Calculated properties

## TaMoSi2C4 (11-20) [No. 156], 7.8 Å film
PBEsol results
N(E) within ~0.2 eV of EF: 0.373 states/eV per atom

## La2NiPt3Zn4 [P-4m2]
r2SCAN results
La 5d electron count per atom (filled states): 2.3
DOS-weighted average of E − EF over occupied La 5d states: -2.88 eV
La 4f electron count per atom (filled states): 0.2
DOS-weighted average of E − EF over occupied La 4f states: -2.20 eV
Ni 3d electron count per atom (filled states): 9.0
DOS-weighted average of E − EF over occupied Ni 3d states: -1.56 eV

## K2AgSb [No. 63], Ag-site Ni
r²SCAN+rVV10 with HSE06 band edges results
spectral width of the emission at T = 300 K (e⁻ capture, initial q = +1): 0.24 eV

## Mg2CoZn3 [No. 166], +1.2% shear strain between [11-20] and [1-100]
MACE-MPA-0 (machine-learned potential) results
energy relative to the unstrained structure: 0.281 meV per atom
tangential stress: 0.486 GPa

## SrLaAuO3 [No. 63]
r2SCAN results
electron m* (∥ a): 0.39 m_e
electron effective mass along c: 1.9 m_e

## Pt5InAs [P4/mmm]
r²SCAN + SOC results
remark: The undoped crystal's own electrons and holes change the coefficient by 10 μV/K or more up to 10²⁰ per cm³ at 300 K, up to 10²¹ at 600 K and up to 10²¹ at 900 K, and the second set's often at heavier doping and lower temperature too. Those values, of which some even have their sign reversed, hang on the overlap, and on giving electrons and holes the same relaxation time. r2SCAN can close a real gap. HSE06 gives these bands no gap
intrinsic electrical conductivity in the a direction divided by the relaxation time at 300 K: 140 ×10¹⁸ per Ω m s
intrinsic electrical conductivity in the a direction divided by the relaxation time at 600 K: 150 ×10¹⁸ per Ω m s
intrinsic electrical conductivity in the a direction divided by the relaxation time at 900 K: 160 ×10¹⁸ per Ω m s
σcc/τ at zero doping and T = 300 K: 220 ×10¹⁸ per Ω m s
σcc/τ at zero doping and T = 600 K: 220 ×10¹⁸ per Ω m s
σcc/τ at zero doping and T = 900 K: 230 ×10¹⁸ per Ω m s

## AgTeO2(NO3) [No. 60]
r2SCAN results
convex hull distance ΔE_hull: 15 meV per atom
E_coh: 3.61 eV/atom
ρ: 5.22 g/cm3
formation energy with SOC: -0.582 eV/atom

## Cs3Pb2I5Br2 [No. 139]
r²SCAN+rVV10 results
convex hull distance ΔE_hull: 66 meV per atom
E_coh: 2.88 eV/atom
ρ: 4.51 g/cm3
formation energy with SOC: -1.269 eV/atom

## PbSbSe2I [C2/m], at 4.5 GPa
HSE06 results
length of lattice vector a: 13.94 Å
cell length b: 4.056 Å
cell parameter along the c axis: 10.37 Å
ρ: 6.955 g/cm3
mean NN distance: 2.813 Å
shortest I–neighbor distance in the first coordination shell: 3.118 Å

## Cs2CrCl4 [I4/mmm]
r2SCAN results
average spin moment per Cr atom including induced moments: 4 μB

## CaZrSi2O7 [C2]
r2SCAN results
cell volume per atom: 12.4 Å³/atom
experiment: volume = 12.38 Å³/atom (diffraction)

## K4SrCl6 [R-3c]
r²SCAN+rVV10 results
dNN(Sr–Cl): 2.83 Å
dNN(K–Cl): 3.12 Å